| Compound | Space group | System | measured | Functional | Remark | Result |
|---|---|---|---|---|---|---|
| FrCuAmS3 | Cmcm | - | - | r2SCAN+rVV10 | - | magnetization M 0.00 Bohr magnetons per atom |
| V5Mo | #164 | - | - | r2SCAN | - | vanadium 3d density of states at the Fermi energy per eV per vanadium atom 1.09; molybdenum 4d density of states at the Fermi energy per eV per molybdenum atom 0.42 |
| w-boron nitride | #186 | +1.2% uniaxial deformation along [1-100] | unstrained BN (F-43m): volume = 5.91 Å³/atom (diffraction) | PET-OMat-S (machine-learned potential) | - | V/N 6.0 Å3/atom |
| ScTaGe | P4/nmm | - | - | r2SCAN, harmonic | - | maximum phonon energy ħω_max (r²SCAN) 243 cm^-1; r2SCAN frequency of the softest cell-doubling mode (imaginary shown as negative) 45 cm^-1; ω_upper/ω_lower of the lowest phonon gap (r2SCAN, 1 if none) 1; r2SCAN harmonic volumetric specific heat at 298 K 2.054 MJ/(m³·K) |
| Ti3GaAl2 | - | (100) slab, ~8 Å slab cut parallel to {112} of the tetragonal parent structure, with In occupying the outermost Al sites | - | PBEsol | - | average nearest-neighbor distance ⟨d_NN⟩ 2.747 Å; out-of-plane distance between the outermost atoms 7.731 Å; nearest-neighbor distance between a substituted site and the rest of the film 2.826 Å |
| CsAlSi3P4 | #11 | - | - | HSE06 | - | calculated band gap 2.09 eV |
| NaLiInBr3 | P21/m | - | - | HSE06 | - | calculated band gap 3.74 eV |
| Nd5Co2O12 | #1 | - | - | HSE06 | 4f levels left out | calculated band gap 1.85 eV |
| CsCuZrTeS2 | #63 | - | - | r2SCAN+rVV10 | - | plasma frequency ω_p 0.32 eV; √⟨v_F²⟩ 1.97 ×10⁵ m/s; ω_p,min 0.05 eV; maximum plasma frequency 0.48 eV; product of resistivity and electron mean free path along the most favourable axis 508 ×10⁻¹⁶ Ω m² |
| Pt2Zn3Ge2 | #194 | - | - | r2SCAN | - | unscreened Drude ħω_p 5.52 eV; lowest principal unscreened plasma frequency 4.02 eV; ħω of the lowest plasmon 15.68 eV; quasi-static Q_LSPR (−ε_1/ε_2) at 633 nm 0.26; total solar absorptance of an opaque surface 34 %; fraction of daylight transmitted by a 10-nm-thick film 22 % |
| Lu7YO12 | I212121 | at 600 K | - | r2SCAN | - | phonon frequency below which 50% of the heat is carried for a grain size of 100 nm 59 cm^-1; phonon frequency below which 90% of the heat is carried for a grain size of 100 nm 127 cm^-1 |
| BaHg4 | #139 | - | - | r2SCAN | - | V/N 28.7 Å3/atom |
| BaAg3Sb2 | C2/m | - | - | r2SCAN+rVV10 | - | 5p orbital population per Sb atom (occupied states) 4.2; centroid of the occupied Sb 5p PDOS (E_F = 0) -2.79 eV |
| amorphous SiO2–La2O3–TiO2 (65.9 mol% SiO2, 17.6 mol% La2O3, 16.5 mol% TiO2) | - | - | - | r2SCAN+rVV10 | a learned potential made the glass | high-frequency dielectric constant ε_∞ 3.17; ε_s 12.8 |
| C10H32CoN6O16S2 | #2 | - | - | r2SCAN+U+rVV10 | - | CBM effective mass 8.20 m0 |
| VH4O2Cl2 | #12 | Br atom occupying a Cl lattice site (Br_Cl), substitution level 1/10 | - | r2SCAN | not the ground state | lattice parameter along the a axis 7.290 Å; unit-cell parameter b 8.814 Å; c lattice constant 3.647 Å; mean dopant-site bond length (CN = 2) 2.288 Å; change in average atomic volume 1.521 % |
| crystalline lutetium/hafnium oxide interface | - | - | - | r2SCAN with HSE06 band edges | a learned potential made the glass; doubtful | E_F − E_v at the interface 4.539 eV |
| LaCo4Ge6 | I-42m | - | - | r2SCAN | - | bulk modulus B 137 GPa |
| Ca(SH)2 | P-3m1 | - | - | r2SCAN+rVV10 | - | electric field gradient (EFG) V_zz at calcium nuclei 0.97 ×10²¹ V/m²; electric field gradient asymmetry η at the calcium nucleus 0.00; Ca quadrupolar coupling magnitude 0.953 MHz; max. NQR freq. (Ca) 0.204 MHz; electric field gradient (EFG) V_zz at hydrogen nuclei 2.20 ×10²¹ V/m²; electric field gradient asymmetry η at the hydrogen nucleus 0.00 |
| silica | #62 | - | SiO2 (rutile (stishovite), P42/mnm): highest zone-centre phonon = 967 cm⁻¹ (Raman scattering) | r2SCAN | without LO-TO splitting | highest-frequency Γ mode without LO–TO splitting 1020 cm^-1 |
| GdYZn2As2O2 | P4mm | - | - | HSE06 | - | calculated band gap 1.78 eV |
| magnesium selenide | #176 | temperature: 300 K | - | r2SCAN+rVV10 | - | size of cubic forces relative to harmonic forces in per cent for classical thermal motion 22; percent 4-phonon contribution to τ⁻¹ of heat-carrying phonons 15; Wigner coherence term as a percentage of total κ_L 2 |
| Ti3VTe6 | #148 | neutral vanadium-on-Ti antisite defect (6-fold site), 30-atom supercell | - | r2SCAN | - | mean density of states in a window of roughly ±0.4 eV centred on E_F 0.554 states/eV per atom; spin polarisation of the electronic states near the Fermi level 58.46 %; total spin moment per cell 15.92 μB; largest atomic spin magnetic moment 2.504 μB |
| ordered Hf0.5Zr0.5O2 | #65 | +1.5% shear, axes [100] and [001] | - | HSE06 | - | average nearest-neighbor distance ⟨d_NN⟩ 2.082 Å; minimum first-shell coordination distance d_min of O 2.078 Å; maximum first-shell bond length around oxygen 2.104 Å |
| Hf2Ga2Al | #127 | neutral vacancy on the Ga sublattice (V_Ga), 40-atom supercell | - | PBEsol | - | mean density of states in a window of roughly ±0.4 eV centred on E_F 0.472 states/eV per atom |
| Cs3TiOF5 | #107 | - | - | r2SCAN | - | E_form -3.26 eV atom⁻¹ |
| tin disulfide | #166 | Nb atom occupying a Sn lattice site (Nb_Sn), 6c site (0, 0, 0.44) | - | r2SCAN+rVV10 with HSE06 band edges | - | E(1+/0) - E_VBM 1.23 eV; E_CBM - E(1+/0) 1.03 eV; E(0/1-) - E_VBM 2.05 eV; E_CBM - E(0/1-) 0.21 eV |
| SrMn2P2 | I4/mmm | - | - | r2SCAN | - | magnetization M 0.00 Bohr magnetons per atom |
| LaSc3Al8 | Cm | Hf substituting for Sc (next to 12 Al, 3 La and 1 Sc), 1 in 9 | - | r2SCAN | - | lattice parameter along the a axis 9.406 Å; unit-cell parameter b 5.434 Å; c lattice constant 9.497 Å; mean dopant-site bond length (CN = 16) 3.240 Å; change in average atomic volume -0.498 % |
| PaCoAu | Cmcm | - | - | r2SCAN | - | electric field gradient (EFG) V_zz at cobalt nuclei -7.88 ×10²¹ V/m²; electric field gradient asymmetry η at the cobalt nucleus 0.73; Co quadrupolar coupling magnitude 80.0 MHz; max. NQR freq. (Co) 16.2 MHz |
| PdPt3 | I4/mmm | - | - | r2SCAN | - | maximum ρλ over the transport axes 6.03 ×10⁻¹⁶ Ω m²; spin polarisation of the current 0.0 % |
| CoCu2In4 | #166 | - | - | PBEsol | - | magnetization M 0.11 Bohr magnetons per atom |